DFT results

r2SCAN+rVV10 with HSE06 band edges run on SnF₄(001)/BaSnO₃(100) heterostructure finished: VBO (SnF₄ relative to BaSnO₃) = -4.27 eV, CBO (SnF₄ relative to BaSnO₃) = -1.32 eV
r2SCAN meta-GGA run on Ni3P in Cmcm finished: critical temperature Tc (Coulomb pseudopotential μ* = 0.10) = 0.00 K, critical temperature Tc (Coulomb pseudopotential μ* = 0.16) = 0.00 K
r2SCAN meta-GGA run on rhombohedral NbRh₃Ba₄O₁₂ in No. 166 finished: elastic stiffness C11 = 230 GPa, elastic stiffness C12 = 82.0 GPa, elastic stiffness C13 = 90.1 GPa, elastic stiffness C33 = 270 GPa, elastic stiffness C44 = 43.8 GPa, elastic stiffness C14 = 1.3 GPa
r2SCAN+rVV10 with HSE06 band edges run on 1T-zirconium(IV) selenide, Ta replacing Zr finished: zero-phonon energy for hole capture at a centre of charge 0 = 0.71 eV, E_rel (h⁺ capture at q = 0) = 0.14 eV, peak emission energy Eem for hole capture at charge 0 (if radiative) = 0.57 eV, free-to-bound emission linewidth at 300 K (hole capture in charge state 0) = 0.20 eV
r2SCAN meta-GGA run on tetragonal Zr₅Ge₄ in No. 92, XPS Zr 3d signal, reference: zirconium, in space group 194 finished: BE relative to EF = 178.84 eV, ΔBE = 0.04 eV, initial-state CLS = -0.02 eV, final-state contribution to the core-level shift = 0.06 eV
DFT (PBEsol) run on hexagonal RhMgSi in No. 189, at the lattice parameters of MgRhGa finished: electronic density of states near the Fermi level (within about 0.2 eV) = 0.385 states/eV per atom
r2SCAN meta-GGA run on tetragonal Pd₃RhLa₂As₄ in No. 115 finished: formation energy per atom = -0.99 eV atom⁻¹
HSE06 hybrid DFT run on TaRu5Si4 in P4/mmm, (110) surface, 6.2 Å film finished: electron work function = 4.83 eV
r2SCAN meta-GGA run on tetragonal Zn₄Cu₁₅Mg in No. 123 finished: mean atomic volume = 12.1 Å³ per atom
r2SCAN+rVV10 run on In3SnI5 in P212121, (013) surface (remark: perhaps lowered by a distortion) finished: γ_surf = 0.25 J/m²
r2SCAN meta-GGA run on Ag4ZnIn2 in C2/m finished: interband part of Im ε(ω) at a photon energy of 3 eV = 8.3, interband part of Im ε(ω) at a photon energy of 5 eV = 2.6
phonons at Γ and the response to a field (r2SCAN) run on orthorhombic MgCu₂SiSe₂S₂ in No. 31, temperature: 600, bands: hse06, carriers: electrons, doping: 19 finished: DC dielectric constant specified in the AMSET settings = 8.6, effective polar optical phonon energy ħω_po = 39 meV
r2SCAN meta-GGA run on orthorhombic lanthanum orthotantalate, ε_[010] = +2%, uniaxial finished: mean atomic volume = 13.9 Å³ per atom [measured: unstrained LaTaO4 (Cmc21): volume 13.70 Å³/atom (diffraction)]
r2SCAN+rVV10 with HSE06 band edges run on monoclinic Zn₂TeSe in No. 8, Se antisite on the Zn site, 2a site, fractional coordinates 0.24, 0, 0.75, growth limit where the defect forms most readily finished: defect formation energy E^f for a mid-gap Fermi level = 2.48 eV
r2SCAN with spin–orbit coupling run on orthorhombic BaGe₆N₈ in No. 44, free carriers (electrons) finished: (S²σ/τ)_max at T = 300 K = 13 ×10¹⁰ W/(m K² s), (S²σ/τ)_max at T = 600 K = 28 ×10¹⁰ W/(m K² s), (S²σ/τ)_max at T = 900 K = 41 ×10¹⁰ W/(m K² s)
r2SCAN meta-GGA run on orthorhombic Sn₆MnAgO₁₆ in No. 47 finished: computed energy band gap = 0.00 eV
r2SCAN meta-GGA run on Cu2CdSiTe2S2 in Fmm2 finished: maximum polar LO phonon wavenumber = 462 cm⁻¹
r2SCAN meta-GGA run on orthorhombic Au₂PtBa₅O in No. 36 (remark: metallic, and in good metals electrons carry most of the heat) finished: B/G = 2.41, longitudinal wave speed cL = 2.30 km s⁻¹, shear wave velocity = 1.19 km s⁻¹, mean sound speed = 1.33 km s⁻¹, characteristic Debye temperature Θ = 121 K, minimum lattice contribution to the thermal conductivity = 0.24 W/mK
r2SCAN meta-GGA run on trigonal MoVC in No. 156, (101̄0) face, Mo termination above C finished: electron work function = 3.52 eV
r2SCAN meta-GGA run on SrGe in Cmcm finished: electronic density of states at the Fermi level N(EF) = 0.37 per eV per atom
MS2 run on orthorhombic PtNi in No. 38, ε_[001] = -0.5%, uniaxial finished: computed energy band gap = 0.00 eV [measured: unstrained Pt0.5Ni0.5 (alloy, disordered fcc, Fm-3m): band gap 0 eV (a metal, no gap)]
r2SCAN meta-GGA run on trigonal YLa₂ in No. 164 finished: elastic stiffness C11 = 57.4 GPa, elastic stiffness C12 = 16.3 GPa, elastic stiffness C13 = 6.3 GPa, elastic stiffness C33 = 64.8 GPa, elastic stiffness C44 = 17.7 GPa, elastic stiffness C14 = -9.2 GPa
r2SCAN with HSE06 band edges run on As2O5 in P41212, O vacancy, site 8b at 0.16 0.26 0.77, in equilibrium with the phases into which the crystal would decompose (remark: further charges may be stable) finished: defect formation energy E^f for a mid-gap Fermi level = 0.61 eV
r2SCAN with spin–orbit coupling run on tetragonal Zn₃MgTe₄ in No. 121, free carriers (electrons) finished: maximum S²σ/τ at 300 K for abs(S) ≥ 100 μV/K = 1.5 ×10¹⁰ W/(m K² s), maximum S²σ/τ at 600 K for abs(S) ≥ 100 μV/K = 14 ×10¹⁰ W/(m K² s), maximum S²σ/τ at 900 K for abs(S) ≥ 100 μV/K = 37 ×10¹⁰ W/(m K² s)
r2SCAN with HSE06 band edges run on alumotantite (aluminum orthotantalate), Si replacing Al, in the growth regime where the defect forms most readily (remark: further charges may be stable) finished: formation energy (charge +1, Fermi level at VBM) = -3.26 eV, formation energy (charge 0, Fermi level at VBM) = 1.21 eV
r2SCAN meta-GGA run on tetragonal IrRuO₄ in No. 109, 193Ir Mössbauer spectrum finished: isomer shift (IS) at the Ir site relative to Ir metal = -0.80 mm/s
HSE06 hybrid DFT run on trigonal IrNaS₂ in No. 164 finished: computed smallest valence-to-conduction band gap at the same k-point = 2.410 eV, direction-averaged hole mass mh (harmonic mean) = 0.934 m₀
r2SCAN meta-GGA run on tetragonal AuAg₃La in No. 107 finished: orbital-resolved DOS at EF for La 5d (eV⁻¹ per La atom) = 0.88, orbital-resolved DOS at EF for La 4f (eV⁻¹ per La atom) = 0.099, orbital-resolved DOS at EF for Ag 4d (eV⁻¹ per Ag atom) = 0.041, orbital-resolved DOS at EF for Au 5d (eV⁻¹ per Au atom) = 0.055
r2SCAN+rVV10 run on monoclinic C₈N₂F₄ in No. 5, (001) face finished: γ_surf = 0.02 J/m²
r2SCAN+rVV10 run on Cu₂SnTe₃(010)/MgGeAs₂(100) finished: minimum distance across the interface d_min = 2.33 Å, dipole potential step across the interface = -0.17 eV
DFT-LDA run on hexagonal NiPtFe₄ in No. 191, biaxially strained by +2% in the (0001) plane finished: electronic density of states near the Fermi level (within about 0.2 eV) = 1.357 states/eV per atom, spin polarization near the Fermi level = 27.92 %, largest local magnetic moment (spin contribution) = 1.983 μB
HSE06 hybrid DFT run on RuIn3 in P42/mnm, In 3d5/2 core level finished: core-level binding energy referenced to the VBM = 441.16 eV